DFT results

At the r2SCAN level, BaMg(CO3)2 in R-3c shows a modulus of elasticity in shear of 29.1 GPa, a Young's modulus of 77.7 GPa, a Poisson ratio (ν) of 0.33, a density ρ of 3.83 g/cc, a K of 68.2 GPa and a universal anisotropy of 3.5. Experiment gives BaMg(CO3)2 (R-3c) a bulk modulus of 66.2 GPa (single crystal, single-crystal X-ray diffraction in a diamond-anvil cell). Experiment gives BaMg(CO3)2 (norsethite) a density of 3.838 g/cm³ (298 K, X-ray cell volume).

According to Hartree-Fock, the neutral Rh_i defect in RhCdF6 in R-3, No. 148 (32 atoms/cell) has a calculated occupied-unoccupied gap of 12.91 eV.

At the r2SCAN+rVV10 level, La2BaSe4 in I-42d, No. 122 shows a Pugh ratio (K/G) of 1.85, a longitudinal sound velocity vL of 4.05 km/s, a shear sound velocity of 2.27 km/s, a mean acoustic wave velocity of 2.52 km/s, a TD of 247 K and a lower limit of lattice thermal conductivity of 0.51 W/mK.

According to r2SCAN, from the optical spectrum, Sc2Ca3S5 in C2/m, No. 12 has a ħω_p (Drude) of 3.16 eV.

According to r2SCAN+SOC, FrCr3Se3 in P63/m has a mL(Se) with spins along the a direction of -0.001 μ_B.

According to r2SCAN, Y4CuGa3 in P4/mmm has a mean Bader charge on yttrium atoms of 1.49 e, a mean Bader charge on copper atoms of -1.26 e and a mean Bader charge on gallium atoms of -1.56 e.

According to r2SCAN+U and HSE06, RuCoLa2O6 in P21/c, No. 14 has a largest ωLO among the polar modes of 700 cm^-1.

At the r2SCAN level, CoFe4B2P in I4/mcm, No. 140 shows a Fe 3d partial density of states at the Fermi level per eV per Fe atom of 1.02, a Co 3d partial density of states at the Fermi level per eV per Co atom of 1.37, a B 2p partial density of states at the Fermi level per eV per B atom of 0.18 and a P 3p partial density of states at the Fermi level per eV per P atom of 0.17.

According to r2SCAN, Zn8As5P in F-43m, No. 216 has a P 3p orbital occupancy per atom of 4.6 and a mean energy of the filled phosphorus 3p states measured from the Fermi level of -2.83 eV.

At the r2SCAN+rVV10 level, Y2NICl2 in C2/m, No. 12 shows an electron effective mass along b of 0.84 m_0, an electron effective mass at 15° from the normal to the ab plane of 33 m_0 and a me* at 15° from a of 39 m_0.

At the HSE06 level, a-AlSiSrON (18.8 at.% Al, 16 at.% Si, 5.2 at.% Sr, 49.2 at.% O and 10.8 at.% N) (remark: a learned potential made the glass) shows a calculated Eg including tail states of 4.225 eV.

At the r2SCAN+U level, IrCrF6 in R-3, No. 148 shows a modulus of elasticity in shear of 36.2 GPa, a Young's modulus of 89.1 GPa, a Poisson ratio (ν) of 0.23, a density ρ of 6.29 g/cc, a K of 52.9 GPa and a universal anisotropy of 3.9.

According to r2SCAN, Al7Ni2La3 in R-3m, No. 166 (remark: metallic, and in good metals electrons carry most of the heat) has a Pugh ratio (K/G) of 1.57, a longitudinal sound velocity vL of 5.50 km/s, a shear sound velocity of 3.23 km/s, a mean acoustic wave velocity of 3.58 km/s, a TD of 396 K and a lower limit of lattice thermal conductivity of 0.92 W/mK.

At the r2SCAN level, Ga2CuAsS2 in I-4m2, No. 119 shows an ab-plane effective electron mass of 0.12 m_0 and an electron mass parallel to the c-axis of 0.16 m_0.

At the r2SCAN level, BiAgOSe in P4/nmm, No. 129 ((110) in-plane biaxial strain of +3%) shows a ΔE vs. the undeformed cell of 14.70 meV per atom and a mean in-plane stress σ∥ (positive = tensile) of 3.906 GPa.

According to PET-MAD-S 1.6 (machine-learned potential), RbCsZn2AsP in C2/m has a volume of 28.2 Å³/atom.

According to r2SCAN, Co4CaAs2 in P42/mnm, No. 136 has a Co–As nearest-neighbor distance of 2.40 Å and a Ca–As nearest-neighbor distance of 2.90 Å.

At the r2SCAN+rVV10 level, an AgNTe2(110) slab in Cmmm, No. 65 (outermost layer a half layer of Te, subsurface Ag, pattern: 2 of 2 that end so) shows a surface energy per unit area of 0.35 J m-2.

At the r2SCAN+rVV10 level, a-Sb-Te (41 at.% Te, balance Sb) (remark: a learned potential made the glass; this method failed its lab check; its conductivities tend to be low) shows an Allen-Feldman thermal conductivity at room temperature of 0.164 W/mK and a Dth at room temperature of 0.139 mm²/s.

According to r2SCAN, Sc4N in C2/c, No. 15 has an elastic stiffness constant C44 of 65.4 GPa, an elastic stiffness constant C55 of 57.8 GPa, an elastic stiffness constant C66 of 15.1 GPa, an elastic stiffness constant C15 of 8.0 GPa, an elastic stiffness constant C25 of -0.7 GPa and an elastic stiffness constant C35 of -12.9 GPa.

According to r2SCAN+U+rVV10, V2TlRb3Cl9 in C2/m, No. 12 has an electron effective mass mn* (density of states) of 11 m_0, a 300 K effective density of conduction-band states NC of 9.5e+20 cm⁻³, a spacing of the two lowest conduction bands in the spin channel of the CBM of 1.90 eV, a density of states effective mass of holes of 15 m_0, a Nv at room temperature of 1.4e+21 cm⁻³ and a valence-band separation Ev1 − Ev2 within the VBM spin channel of 0.48 eV.

At the r2SCAN level, Nd2HgO4 in C2/m (at 300 K) shows an upper cut-off frequency enclosing 50% of the integrated spectral thermal conductivity κ(ω) for 100 nm grains of 58 cm^-1 and an upper cut-off frequency enclosing 90% of the integrated spectral thermal conductivity κ(ω) for 100 nm grains of 156 cm^-1.

At the r2SCAN level, BiCdInBr4Cl2 in C2, No. 5 shows a hole effective mass mh* harmonically averaged over directions of 0.761 m_0, a highest Gamma-point phonon wavenumber of the calculated cell of 198.4 cm^-1 and a ΔH_mix relative to InCdBiCl6 (P312) and InCdBiBr6 (P312) of 0.376 meV per atom.

At the r2SCAN level, Sc3BeB3S in P3m1 shows a magnetization M of 0.00 μ_B/atom.